Simulation summary

Mg3CuGa3 (C2/m) by r2SCAN → elastic modulus c11 120 GPa, elastic modulus c12 38.0 GPa, elastic modulus c13 47.5 GPa, elastic modulus c22 103 GPa, elastic modulus c23 42.1 GPa, elastic modulus c33 99.0 GPa
MgGeO3 (#62), keeping the MgSiO3 lattice by rigid-ion Morse (force field) → bulk elastic modulus 315 GPa [experiment: unstrained MgGeO3 (perovskite, Pnma): bulk modulus 229 GPa]
La2Mg2Sb2N (I4/mmm) by r2SCAN → shear modulus G 40.6 GPa, elastic modulus (E) 100 GPa, Poisson's ratio ν 0.24, theoretical density 5.73 g/cm³, hydrostatic bulk modulus 63.2 GPa, universal elastic anisotropy (AU) 1.3
HfGeSe3 (#160) by r2SCAN+D4 → calculated bandgap 0.00 eV
Cr3Se8 (R-3) by r2SCAN → electric field gradient Vzz at Cr -0.79 ×10²¹ V/m², electric field gradient asymmetry η at the chromium nucleus 0.88, size of the Cr NMR quadrupolar coupling CQ 2.88 MHz, highest Cr NQR frequency 1.61 MHz
SrPdTeO6 (#149) by r2SCAN → ion-clamped dielectric constant 4.46, ionic dielectric constant 5.09, index of refraction (n) 2.11, optical birefringence 0.488, normal-incidence reflectance below the band gap 0.128, electronic polarizability 16.2 Å³ per formula unit
HfNbW2C4 (#25) by PET-OMAD-S (machine-learned potential) → softest optical mode frequency at q = 0 (negative if unstable) -95.13 cm⁻¹
Bi6MgNb3O18 (#1), (001) slab, O termination above O and Nb2O, from the bulk band edges by r2SCAN → CBM depth below vacuum 6.47 eV
Y3Au5Al6 (#59) by r2SCAN → mean Bader atomic volume of yttrium 15.5 Å³, mean Bader atomic volume of gold 32.5 Å³, mean Bader atomic volume of aluminum 9.5 Å³
Pt2Cu3Au3 (#6), Pm configuration, 33% heteroatomic pairs by LDA (remark: doubtful: it includes the strain energy of another functional's geometry) → relative energy taking the P2/m atomic ordering with 67% unlike-species pairs as zero 53.34 meV per atom
VBO4 (#141) by HSE06 → formation energy -2.17 eV atom⁻¹
La2Hf2O7 (110)/ZnTe (110) junction by r2SCAN+rVV10 → interfacial work of separation 0.44 J m-2, shortest distance across the interface 1.92 Å, interfacial dipole energy -1.05 eV
KAs4O6(N3) (#191) by HSE06 → calculated bandgap 4.12 eV
BaSrO2 (R-3m) by r2SCAN shifted to the HSE06 gap → refractive index in the long-wavelength limit 1.88, ion-clamped dielectric constant 3.55, n(589 nm) 1.92, optical birefringence (λ → ∞) 0.001, double refraction for 589 nm light 0.002, Abbe coefficient 30
Ca3Y3Pt4 (#38) by r2SCAN → density of states at the Fermi energy including spin-orbit interaction 0.54 per eV per atom, SOC-corrected cohesive energy 4.90 eV atom⁻¹
BeHg2Se2Te (P3m1) by PBEsol → bulk elastic modulus 53 GPa
LaCuSeS (P21/c) by r2SCAN → electron effective mass at 19° from c* 0.30 m_e, me*[010] 0.43 m_e, effective electron mass at 19° to the a direction 1.7 m_e
K3Na2LiPoO6 (Cc) by r2SCAN → nearest-neighbour bond length d(Li–O) 1.92 Å, nearest-neighbour bond length d(Po–O) 2.05 Å, nearest-neighbour bond length d(Na–O) 2.27 Å, nearest-neighbour bond length d(K–O) 2.55 Å
Hf15SiO32 (#1) by HSE06 → calculated bandgap 6.06 eV
amorphous Ta-Hf-O (cation ratio Ta:Hf = 63:37) by r2SCAN+rVV10 (remark: a learned potential made the glass; this method failed its lab check; its conductivities tend to be low) → κAF(600 K) 0.840 W/(m·K)
La3Pd6Al2 (#229) by r2SCAN, harmonic → lowest zone-center optical phonon frequency from r2SCAN (imaginary modes shown as negative) -29 cm⁻¹, ω_max(Γ) (r2SCAN, no LO-TO splitting) 286 cm⁻¹, lowest r2SCAN vibrational frequency among modes that double the unit cell (negative for an imaginary mode) 35 cm⁻¹, largest imaginary phonon frequency (r2SCAN, given as negative, 0 if none) -29 cm⁻¹, maximum phonon frequency (r2SCAN) 286 cm⁻¹
Nb5S4 (I4/m), (101) surface, 9.3 Å film by r2SCAN → electronic density of states near the Fermi level (within about 0.2 eV) 0.588 states/eV per atom
CuNbO3 (#12), electrons in the conduction band by r2SCAN+SOC (remark: The undoped crystal's own electrons and holes change the coefficient by 10 μV/K or more up to 10¹⁸ per cm³ at 900 K, and the second set's often at heavier doping and lower temperature too. Those values hang on the gap, and on giving electrons and holes the same relaxation time. r2SCAN usually makes a gap too narrow. HSE06 gives these bands a gap of 2.19 eV) → maximum power factor per unit relaxation time (PF/τ) at 300 K 14 ×10¹⁰ W/(m K² s), maximum power factor per unit relaxation time (PF/τ) at 600 K 13 ×10¹⁰ W/(m K² s), maximum power factor per unit relaxation time (PF/τ) at 900 K 11 ×10¹⁰ W/(m K² s)
Bi2CoO5 (#15) by r2SCAN+U → net magnetic moment μ 0.00 Bohr magnetons per atom
MgAl2As2 (#166), (10-14) slab by r2SCAN → surface energy σ 0.56 J m-2
Ti2MnPt (#123) by r2SCAN → occupation n_3d per Ti atom 2.9, EF-referenced center of mass of the occupied Ti 3d partial DOS -2.12 eV, occupation n_3d per Mn atom 5.8, EF-referenced center of mass of the occupied Mn 3d partial DOS -2.22 eV, occupation n_5d per Pt atom 8.9, EF-referenced center of mass of the occupied Pt 5d partial DOS -4.53 eV
SrAl2Sb2 (#166), holes in the valence band by r2SCAN+SOC (remark: The undoped crystal's own electrons and holes change the coefficient by 10 μV/K or more up to 10¹⁸ per cm³ at 300 K, up to 10¹⁹ at 600 K and up to 10¹⁹ at 900 K, and the second set's often at heavier doping and lower temperature too. Those values, of which some even have their sign reversed, hang on the gap, and on giving electrons and holes the same relaxation time. r2SCAN usually makes a gap too narrow. HSE06 gives these bands a gap of 0.29 eV) → Seebeck coefficient at 600 K and a carrier concentration of 1e+19 cm⁻³ 75 uV/K, Seebeck coefficient at 600 K and a carrier concentration of 1e+20 cm⁻³ 72 uV/K
R-3c AlF3(10-11) on I-42d SiO2(101), fit 3 by r2SCAN+rVV10 → shortest distance across the interface 1.64 Å
ZnTeO3 (#62) by r2SCAN → formation energy -1.25 eV atom⁻¹ [experiment: ZnTeO3 (Pbca): formation enthalpy -717.4 kJ/mol (crystalline)]
Pt5AuZn2 (#55) by r2SCAN → electric field gradient Vzz at Zn -0.47 ×10²¹ V/m², electric field gradient asymmetry η at the zinc nucleus 0.98, size of the Zn NMR quadrupolar coupling CQ 1.40 MHz, highest Zn NQR frequency 0.371 MHz
Ba6GeO2 (#12) by r2SCAN+rVV10 (remark: elastically unstable) → elastic modulus c11 33.3 GPa, elastic modulus c12 13.2 GPa, elastic modulus c13 5.7 GPa, elastic modulus c22 42.1 GPa, elastic modulus c23 1.1 GPa, elastic modulus c33 15.5 GPa
hcp Ru (P63/mmc) by LDA → electronic density of states near the Fermi level (within about 0.2 eV) 0.741 states/eV per atom, average band velocity magnitude at EF 7.196 10⁵ m/s, arithmetic mean of the Voigt and Reuss shear moduli 220.4 GPa, E_Hill 552.3 GPa, elastic stiffness c11 658.1 GPa, elastic stiffness c12 227.1 GPa [experiment: shear modulus 175 GPa (298 K), Young's modulus 414 GPa (annealed), C11 576.3 GPa, C12 187.4 GPa (hexagonal, single crystal, 293 K, ultrasonic)]